| Formula | Space group | Case | Theory | Remark | Result | experiment |
|---|---|---|---|---|---|---|
| BaCuSi4O10 | P4/ncc | - | r2SCAN | - | percent change of axes for 1 percent of volume (a) 0.16; percent change of axes for 1 percent of volume (c) 0.68 | - |
| alpha-Mo2HfO8 | - | V_O center, site 12i at 0.16 0.5 0.13 | r2SCAN+rVV10 with HSE06 band edges | further charges may be stable | emission width at 300 K (hole capture at charge +1) 0.80 eV | - |
| Ba2PbAs2O8 | R-3m | - | r2SCAN | - | electron effective mass 0.97 m_e | - |
| ZrYSbO6 | P-31c | - | HSE06 | - | calculated band gap 5.48 eV | - |
| SrSiTeO6 | P312 | - | r2SCAN | signs depend on the cell's orientation | electrons' part of the Pockels coefficient (r22) 1.09 pm/V; electrons' part of the Pockels coefficient (r41) 0.00 pm/V | - |
| eta-Fe3Nb3N(311) surface | - | - | r2SCAN+rVV10 | - | surface energy 3.09 J/m2 | - |
| BaTeO4 | Pbcn | - | HSE06 | - | calculated least direct gap 4.22 eV; calculated band gap with spin-orbit coupling 4.22 eV; calculated least direct gap with spin-orbit coupling 4.22 eV | - |
| AgTl4K3Cl8 | R-3m | - | r2SCAN+rVV10 | - | energy above hull 43 meV/atom; cohesive energy 3.12 eV/atom; density 4.64 g/cm³; formation energy with spin-orbit coupling -1.464 eV/atom | - |
| bilayer GaSiTe | - | - | r2SCAN+rVV10 | - | normal stiffness 37.4 GPa/nm; shear stiffness 13.0 GPa/nm; gap between the layers' outermost nuclei 3.54 Å | - |
| ZrCa3Si2O9 | P21/c | Ho_Ca center, site 4e at 0.12 0.17 0.09 | r2SCAN with HSE06 band edges | further charges may be stable; 4f levels left out | transition level above valence band (+1/0) 4.90 eV; transition level below conduction band (+1/0) 1.43 eV | - |
| MgBaAsF | P4/nmm | - | r2SCAN | - | highest phonon frequency 348 cm-1; highest longitudinal phonon frequency at gamma 331 cm-1; mean phonon frequency 175 cm-1; Debye temperature of the mean phonon frequency 336 K; widest phonon gap 18 cm-1; zero point energy 32.6 meV/atom | - |
| GaCr2V6 | C2/m | - | r2SCAN | - | elastic constant (C46) 6.2 GPa | - |
| orthorhombic SnSe | Pnma | - | r2SCAN+rVV10 | - | lattice thermal conductivity along a at 300 K by the Boltzmann equation in r2SCAN 0.94 W/(m K); lattice thermal conductivity along b at 300 K by the Boltzmann equation in r2SCAN 2.88 W/(m K); lattice thermal conductivity along c at 300 K by the Boltzmann equation in r2SCAN 1.43 W/(m K); free path beyond which half of the heat is carried at 300 K by the Boltzmann equation in r2SCAN 13.3 nm; mean lattice thermal conductivity with one isotope of each element at 300 K by the Boltzmann equation in r2SCAN 1.79 W/(m K); share of the heat-carrying phonons' scattering that is by four-phonon collisions at 300 K by the Boltzmann equation in r2SCAN 15.7 % | thermal conductivity 0.65 W/(m K) (polycrystal, 300 K, total), thermal conductivity 1.9 W/(m K) (single crystal, along c, 300 K, total) |
| BaBiO3 | Pm-3m | at 4 GPa | r2SCAN | - | density of states within about 0.2 eV of the Fermi level 0.147 states/eV per atom | - |
| FeBiO3 | R-3 | - | HSE06 | - | sizes of the largest moments within atomic spheres (Fe) 4.05 μB; sizes of the largest moments within atomic spheres (O) 0.17 μB | FeBiO3 (rhombohedrally distorted perovskite, R3c): ordered moment 4.11 μB (single crystal, for Fe) |
| SnBe2SiP4(110) surface | I-4 | terminated by BeSnP2 over P, from the bulk band edges | HSE06 | - | surface ionization energy 5.62 eV | - |
| hexagonal ZnRbF3 | - | p-type conduction | HSE06+SOC | The holes are so heavy that they may hop rather than move in bands, which the calculation assumes | highest power factor over relaxation time (300 K) 20 ×10¹⁰ W/(m K² s); highest power factor over relaxation time (600 K) 23 ×10¹⁰ W/(m K² s); highest power factor over relaxation time (900 K) 23 ×10¹⁰ W/(m K² s) | - |
| AlGa3Rh4La2 | P-4m2 | - | r2SCAN | - | mean Bader charge (La) 1.60 e; mean Bader charge (Rh) -1.32 e; mean Bader charge (Ga) 0.17 e; mean Bader charge (Al) 1.54 e | - |
| PuKRb2O5 | Immm | - | r2SCAN | - | hole mass (along b) 3.7 m_e; hole mass (along c) 4.7 m_e; hole mass (along a) 6.6 m_e | - |
| MgSr2S3 | P-3m1 | - | PET-OMat-S (machine-learned potential) | - | shear modulus (Hill average) 29.47 GPa; Young's modulus (Hill average) 74.87 GPa; elastic constant C11 86.69 GPa; elastic constant C12 39.14 GPa; elastic constant C13 34.82 GPa; elastic constant C33 97.90 GPa | - |
| U4Ni11Ga20 | C2/m | - | r2SCAN | - | electrons per atom (filled shells, U 6d) 3.1; band centre from the Fermi level (filled shells, U 6d) -3.34 eV; electrons per atom (filled shells, U 5f) 3.0; band centre from the Fermi level (filled shells, U 5f) -0.67 eV; electrons per atom (filled shells, Ni 3d) 8.8; band centre from the Fermi level (filled shells, Ni 3d) -2.10 eV | - |
| FePdNi2N | P4/mmm | C substituting for N, 1 in 6 | PBEsol | - | substitution energy 1.01 eV | - |
| Ge4SnTe5 | R-3m | - | PBEsol | - | lowest optical phonon at the zone centre (negative if imaginary) -64.48 cm⁻¹ | - |
| Sc5SbSe4 | Immm | - | r2SCAN | - | magnetic moment 0.00 μB/atom | - |